Ag (Fm-3m, 1200 K): Enthalpy of mixing of the fcc Ag-Pd solid solution with 30 at.% Pd at 1200 K, per mole of alloy atoms, from pure solid Ag and Pd (negative is exothermic) | experimental | value -1320 cal/g-atom